First-principles data

According to PBEsol, L10-ordered IrMn has a plasma energy of the carriers of each spin of 3.7 eV, a density of states at the Fermi level per spin of 0.19 per eV per atom, an electron-phonon coupling strength for carriers of either spin of 0.23 and a transport electron-phonon coupling constant for each spin channel of 0.23.
At the r2SCAN shifted to the HSE06 gap level, CsAlSe₂O₈ in C2/m shows an energy at which direct absorption first reaches 1 per micrometre of 6.15 eV, a computed offset of the absorption onset above the band gap of 0.54 eV, an energy at which direct absorption first reaches 10 per micrometre of 6.98 eV, a direct absorption coefficient at 589 nm of 0.00 per μm and an ideal solar cell efficiency for a 0.5 μm thick absorber with direct absorption only of 0.0 %.
At the PET-OMat-S (machine-learned potential) level, PtRh5Al6 in Cmmm shows a bulk modulus B0 of 188 GPa.
According to r2SCAN, Os₂TlKO₈ in C2/m has a DOS effective mass md* of the conduction band of 11 mₑ, an effective density of states for electrons at T = 300 K of 9.6e+20 cm⁻³, an energy offset of the next same-spin conduction band of 0.25 eV, a valence-band hole effective mass of 21 mₑ, an effective hole mass for density of states calculations of 19 mₑ and a NV (300 K) of 2e+21 cm⁻³.
At the r2SCAN level, InPt₂Mg₂ in P4/mbm shows a minimum Mg–Pt interatomic distance of 2.67 Å and a minimum Pt–In interatomic distance of 2.90 Å.
According to HSE06, Pd₇Fe in Fm3̄m has a lowest optical phonon frequency at Γ (imaginary shown as negative) of 61.40 cm-1.
According to r2SCAN+rVV10, C8H15ClN2O in P-1 has a computed electronic band gap of 4.33 eV.
At the r2SCAN+rVV10 level, HgPb₄Br₈ in C2/m shows a minimum Pb–Br interatomic distance of 2.94 Å and a minimum Hg–Br interatomic distance of 3.52 Å.
At the r2SCAN level, Sc₂PbS₄ in Pnma shows an atomic volume of 21.7 Å³/atom. When it is measured, the volume is 21.40 Å³/atom (diffraction).
At the r2SCAN+rVV10 with HSE06 band edges level, F on S's site in Sb2S3 in P-1 (site 2i at 0.06 0.09 0.38) shows a luminescence band width at 300 K for capture of a hole by the defect with charge 0 of 0.47 eV.
At the GFN1-xTB (tight binding) level, SnGe3 in I-42d shows a lowest optical phonon frequency at Γ (imaginary shown as negative) of 44.49 cm-1.
According to HSE06, the (01-15) surface of InF3 in R-3c (ending in half a plane of In over F, from the bulk band edges) has a surface electron affinity (EA) of 5.94 eV.
According to r2SCAN, NaYCO₃F₂ in Pnma has an EFG tensor eigenvalue Vzz for C of 2.87 ×10²¹ V/m², a C-site field-gradient asymmetry parameter of 0.15, an EFG tensor eigenvalue Vzz for F of 2.00 ×10²¹ V/m² and a F-site field-gradient asymmetry parameter of 0.75.
At the HSE06 level, Zn₄BeS₂Se₃ in R3m shows a lowest optical phonon frequency at Γ (imaginary shown as negative) of 42.05 cm-1.
At the r2SCAN+U level, Mn4OF6 in P42/nmc shows an average spin moment per Mn atom including induced moments of 5 Bohr magnetons.
According to HSE06, C10H9NO3S in P-1 has a computed minimum direct band gap of 4.54 eV and a computed band-gap energy (incl. SOC) of 4.54 eV.